crystal  symmetry  case  measured  method  remark  result
BiTeI  P3m1  -  band gap = 0.36 eV (trigonal polar layered, optical spectroscopy)  r2SCAN+SOC  -  bandgap (r2SCAN, SOC included) 0.36 eV
ordered InP₀.₂₅Sb₀.₇₅  P4̄m2  -  -  PBEsol  -  softest optical mode frequency at q = 0 (negative if unstable) 33.67 cm⁻¹
ScSb  Pm3̄m  -  -  r²SCAN  -  3d-projected electron count per Sc site in the occupied bands 1.8; centroid of the occupied Sc 3d PDOS (EF = 0) -1.95 eV; 5s-projected electron count per Sb site in the occupied bands 1.7; centroid of the occupied Sb 5s PDOS (EF = 0) -9.56 eV; 5p-projected electron count per Sb site in the occupied bands 3.8; centroid of the occupied Sb 5p PDOS (EF = 0) -2.98 eV
Pt  R3̄m  under biaxial strain of +2% in the (0001) plane  -  r²SCAN  doubtful  strain energy Es 13.19 meV atom⁻¹
LaV3O9  C2221  -  -  r²SCAN  -  elastic stiffness constant C11 117 GPa; elastic stiffness constant C12 41.8 GPa; elastic stiffness constant C13 12.7 GPa; elastic stiffness constant C22 75.7 GPa; elastic stiffness constant C23 3.3 GPa; elastic stiffness constant C33 69.8 GPa
In₂S₃  I4₁md  -  In2S3 (I41/amd): cohesive energy = 3.45 eV per atom (heats of formation); In2S3 (β, I41/amd): density = 4.613 g/cm³ (single crystal)  r2SCAN+rVV10  -  energy above the convex hull 108 meV atom⁻¹; energy of cohesion 3.57 eV per atom; D_calc 3.63 g/cm³
Y₂RhSb  Pnma  (001) slab  -  r²SCAN  -  surface energy 1.0 J m⁻²
NpI4Cl  I4/m  -  -  r2SCAN+rVV10  -  shortest Np–Cl distance 2.68 Å; shortest Np–I distance 2.88 Å
In₂Se₃  Cc  In-on-Se antisite (InSe), 4a site (0.12, 0.42, 0.35), most favorable growth conditions for the defect  -  r2SCAN+rVV10 with HSE06 band edges  further charges may be stable  formation energy at the VBM for charge state +3 0.04 eV; formation energy at the VBM for charge state +2 0.09 eV; formation energy at the VBM for charge state +1 0.28 eV; formation energy at the VBM for charge state -1 3.01 eV; formation energy at the VBM for charge state -2 5.42 eV
amorphous 40.8In₂O₃·59.2SnO₂  -  -  -  r2SCAN+rVV10  a learned potential made the glass; this method failed its lab check; its conductivities tend to be low  kAF (T = 600 K) 0.901 W m-1 K-1
Ni(VO)2(PO4)2  P21/c  at 300 K  -  r2SCAN+U  -  frequency at which the normalised accumulated lattice thermal conductivity reaches 50% 67 cm⁻¹; frequency at which the normalised accumulated lattice thermal conductivity reaches 90% 242 cm⁻¹
L12 ScIn₃  -  (111) slab  -  RPBE  -  RPBE adsorption energy of N 0.31 eV
Na₂SO₄-III  -  -  -  r²SCAN  -  zz component of the S electric-field-gradient tensor in its principal axis system -0.54 ×10²¹ V/m²; EFG asymmetry parameter η at the S site 0.47; S NQCC (absolute value) 0.910 MHz; highest NQR transition frequency for S 0.472 MHz
Ni₉Cu₂Zn  P4/mmm  -  -  r²SCAN  -  ⟨V_Bader⟩(Ni) 10.9 Å³; ⟨V_Bader⟩(Cu) 10.5 Å³; ⟨V_Bader⟩(Zn) 10.3 Å³
LiYSe₂  I4₁/amd  using the LiYS₂ cell parameters  -  HSEsol+SOC  without LO-TO splitting  maximum zone-center phonon frequency (no LO-TO splitting) 265 cm⁻¹
Ba2ZnGe2O7  P-421m  (110) surface, ending in Ba over 2 O, from the bulk band edges  -  r²SCAN  -  surface ionization potential (IP) 5.0 eV
film of δ-Ni₂Si(001) on cubic AlSb(110)  -  -  -  r2SCAN+rVV10  this method failed a lab check: work of separation  work of separation 2.14 J m⁻²
NbNi₄Zn₃  R3̄m  -  -  r²SCAN  -  ρλ along the worst axis 15.2 ×10⁻¹⁶ Ω m²
TaVB2  Amm2  -  -  r²SCAN  metallic, and in good metals electrons carry most of the heat  Pugh ratio (K/G) 1.26; longitudinal speed of sound 7.60 km/s; S-wave velocity VS 4.72 km/s; mean acoustic wave velocity 5.20 km/s; Debye temperature 715 K; theoretical minimum κL 2.0 W m-1 K-1
CdZn₂Se₃  Cc  (010) slab, 6.1 Å thick film  -  r²SCAN  -  surface electron affinity χ 3.7 eV
NiAs-type NiBi  P6₃/mmc  -  -  r²SCAN  -  D_calc 11.56 g/cm³; energy relative to competing phases 24 meV atom⁻¹; energy of cohesion 3.44 eV per atom; density of states at the Fermi energy 0.63 per eV per atom
LiCr(CO₃)₂  R3̄  -  -  r²SCAN  the magnetic order is undecided  net magnetic moment μ 0.3 μB per atom
Rb₄Y₃NpS₈  R3̄m  -  -  r2SCAN+rVV10  -  net magnetic moment μ 0.2 μB per atom
K2PtI2Br4  I4/mmm  -  -  r2SCAN+rVV10  -  average K Bader charge 0.87 e; average Pt Bader charge 0.49 e; average I Bader charge -0.28 e; average Br Bader charge -0.42 e
D019 Ti₃Al  -  -  bulk modulus = 113 GPa  r²SCAN  -  pressure shift rate of the highest-frequency vibrational mode 4.4 cm-1/GPa; Gruneisen parameter of the highest phonon mode 1.68; lowest mode Grüneisen constant from 50 cm-1 upwards 0.6; bulk modulus (K) 121 GPa
Mg3Ag4In2  P-3m1  -  -  r²SCAN  -  L* (CIELAB colour) 86; CIELAB a* 0.00; b* value -5; chroma C* 5
C₁₁H₁₁N₃O₇  P1̄  -  -  r2SCAN+rVV10  -  effective mass of electrons 2.70 m_e
Pd2Bi5  C2/c  -  -  r2SCAN+rVV10  -  Pd 4d PDOS at EF (states/eV/Pd atom) 0.23; Bi 6s PDOS at EF (states/eV/Bi atom) 0.043; Bi 6p PDOS at EF (states/eV/Bi atom) 0.46
La₄IrGe₃  Pmm2  -  -  r²SCAN  -  ρλ along the worst axis 55.6 ×10⁻¹⁶ Ω m²; current spin polarisation P 9 %
LaMg₅  Cmmm  -  -  r²SCAN  -  zz component of the La electric-field-gradient tensor in its principal axis system 3.52 ×10²¹ V/m²; EFG asymmetry parameter η at the La site 0.77; La NQCC (absolute value) 17.5 MHz; highest NQR transition frequency for La 3.52 MHz
C8H4P2  P21/c  -  -  r²SCAN  -  calculated bandgap energy 2.2 eV
α-Cu₂As₂O₇  -  -  -  r²SCAN  -  electron effective mass along b 1.6 m_e; electron effective mass at 19° from c* 9.0 m_e